YMgGaS4 (Imma) by r2SCAN -> √⟨u²⟩ per Cartesian component for Y at 298 K 0.093 Å, √⟨u²⟩ per Cartesian component for Mg at 298 K 0.111 Å, √⟨u²⟩ per Cartesian component for Ga at 298 K 0.088 Å, √⟨u²⟩ per Cartesian component for S at 298 K 0.093 Å
Mn7CuN2 (P4/mmm) by BEEF-vdW (remark: doubtful) -> electronic DOS in a window of about ±0.2 eV centered on the Fermi energy 0.848 states/eV per atom, DOS spin polarization near E_F -36.56 %, maximum site-projected spin moment 2.955 μB
Sc2TiO5 (Cmcm) by HSE06 -> net spin moment 0.00 μB per atom
AgCuS (Fddd) by r2SCAN -> energy above the convex hull 58 meV per atom, cohesive energy 3.38 eV/atom, density 5.99 g/cm^3; vs measured: AgCuS (stromeyerite, Cmcm): density = 6.26 g/cm³ (from X-ray cell)
Sc5GaN6 (C2/m), (001)-plane biaxial strain: +1% by r2SCAN (remark: doubtful) -> average electron effective mass 0.33 m_0
Sc2Zr2O7 (Fd-3m) by HSE06 -> average volume per atom 12.0 Å^3/atom
BeGeAs2 (I-42d), Sb on Ge's site, in the growth that favours it most by r2SCAN with HSE06 band edges -> defect formation energy at mid-gap 0.94 eV
Ba6Co5O15 (P1) by r2SCAN+U -> mean Bader atomic volume of barium 22.7 Å3, mean Bader atomic volume of cobalt 7.4 Å3, mean Bader atomic volume of oxygen 12.9 Å3
ThFeAsN (P4/nmm) by r2SCAN -> square root of the mean-square displacement (MSD) of N along an axis normal to c at 298 K 0.068 Å
Ba6S5Te (C2/m) by SevenNet-0 (machine-learned potential) -> lowest zone-centre optic mode frequency (negative when imaginary) 50.65 cm⁻¹
RbCoCrTe3 (P21/m) by r2SCAN+rVV10 -> spontaneous magnetization 0.030 T, spin polarization ratio at the Fermi level 36 %
CsSrVI6 (C2) by r2SCAN+U+rVV10 shifted to the HSE06 gap -> long-wavelength index of refraction 1.90, optical permittivity ε_opt 3.61, index of refraction at 589 nm 2.12, zero-frequency electronic birefringence Δn(0) 0.036, Δn(589 nm) 0.298, E_onset (direct absorption, α = 1/μm) 2.14 eV
ZnPd2Al4 (Cmmm) by r2SCAN -> electronic DOS in a window of about ±0.2 eV centered on the Fermi energy 0.197 states/eV per atom
Ag2P2O7 (C2/c), T/K = 600 by r2SCAN -> wavenumber below which modes carry 50% of the heat in a polycrystal with 100 nm grains 52 cm⁻¹, wavenumber below which modes carry 90% of the heat in a polycrystal with 100 nm grains 268 cm⁻¹
Sc2HfInC (P4/mmm) by r2SCAN -> imaginary part of the interband dielectric function at 0.5 eV 0.40, imaginary part of the interband dielectric function at 0.75 eV 0.04, imaginary part of the interband dielectric function at 1 eV 0.62, imaginary part of the interband dielectric function at 1.25 eV 5.8, imaginary part of the interband dielectric function at 1.5 eV 14, imaginary part of the interband dielectric function at 2 eV 17
KMgAuSe2 (Cmme) by r2SCAN+rVV10 -> energy separation ΔE to the next valence band 0.00 eV
ZnCoGe2O6 (P21/c) by r2SCAN+U -> Ge–O nearest-neighbor distance 1.72 Å, Zn–O nearest-neighbor distance 1.96 Å, Co–O nearest-neighbor distance 2.07 Å
CoV2O6 (P21/c) by r2SCAN+U -> net spin moment 0.00 μB per atom; vs measured: CoV2O6 (P-1): saturation moment per atom = 0.3556 μB (single crystal, in a saturating field, magnetisation)
C6H8N2O6 (C2/c) by r2SCAN+SOC -> valence-band spin splitting 0.00 meV, spin-splitting coefficient α_VB 0.00 eV Å, spin splitting of the conduction band 0.00 meV, k-linear conduction-band spin-splitting coefficient 0.00 eV Å
Ti5Sn3B (P63/mcm), 119Sn Mössbauer spectrum by r2SCAN -> Sn isomer shift relative to CaSnO3 or SnO2 1.73 mm/s, quadrupole splitting ΔE_Q of Sn 1.36 mm/s, electric field gradient (EFG) V_zz at tin nuclei -15.4 ×10²¹ V/m², EFG asymmetry (Sn) 0.60
La2Ag2O2TeSe (P4mm) by r2SCAN -> k²_max (thickness-shear mode) 0.1 %, highest transverse thin-film piezoelectric coefficient e_31,f 0.06 C/m², maximum energy harvesting figure of merit 0.02 GPa
fcc Au (111) grown on rhombohedral Sb2Te2Se (0001) by r2SCAN+rVV10 (remark: this method failed a lab check: work of separation) -> work per unit area to separate the interface into two free surfaces 0.671 J/m2
In2GeI8 (C2/m), (100) surface by r2SCAN+rVV10 -> surface energy γ 0.14 J/m2
SrNi4Sb2 (R-3m), 121Sb Mössbauer spectrum by r2SCAN -> isomer shift at Sb nuclei (InSb standard) 2.06 mm/s, antimony nuclear quadrupole coupling e²Qq 4.11 mm/s, electric field gradient (EFG) V_zz at antimony nuclei -9.36 ×10²¹ V/m², EFG asymmetry (Sb) 0.00
La2YO3 (P-3m1) by r2SCAN -> average volume per atom 16.0 Å^3/atom
ordered Hf0.75Zr0.25IrAs (P-43m) by HSE06 -> hole effective mass (harmonic mean over directions) 0.168 m_0, alloy formation enthalpy from the F-43m parent compounds ZrIrAs and HfIrAs -1.147 meV per atom
CaPbMgSnTe4 (Pmmm) by r2SCAN+rVV10 -> B_0 46 GPa
NaLiS (P4/nmm), n-type carriers by HSE06+SOC -> maximum power factor divided by relaxation time at room temperature 2.3 ×10¹⁰ W/(m K² s), maximum power factor divided by relaxation time at 600 K 6.4 ×10¹⁰ W/(m K² s), maximum power factor divided by relaxation time at 900 K 14 ×10¹⁰ W/(m K² s)
SrNb8O14 (Pbam), n-type carriers by r2SCAN+SOC (remark: The undoped crystal's own electrons and holes change the coefficient by 10 μV/K or more up to 10¹⁹ per cm³ at 600 K and up to 10²⁰ at 900 K, and the second set's often at heavier doping and lower temperature too. Those values hang on the gap, and on giving electrons and holes the same relaxation time. r2SCAN usually makes a gap too narrow. HSE06 gives these bands a gap of 0.92 eV) -> S at carrier concentration 1e+18 cm⁻³ and T = 900 K -217 μV K⁻¹, S at carrier concentration 1e+19 cm⁻³ and T = 900 K -223 μV K⁻¹, S at carrier concentration 1e+20 cm⁻³ and T = 900 K -242 μV K⁻¹, S at carrier concentration 1e+21 cm⁻³ and T = 900 K -110 μV K⁻¹
ordered ZnSe0.25S0.75 (P-43m), n-type carriers by r2SCAN+SOC -> S at carrier concentration 1e+18 cm⁻³ and T = 900 K -426 μV K⁻¹, S at carrier concentration 1e+19 cm⁻³ and T = 900 K -234 μV K⁻¹, S at carrier concentration 1e+20 cm⁻³ and T = 900 K -86 μV K⁻¹
Ca3Cu3(AsO4)4 (C2) by r2SCAN+U -> energy above the convex hull 21 meV per atom, density 4.09 g/cm^3
LuTiSn (P4/nmm) by HSE06 -> calculated bandgap 0.00 eV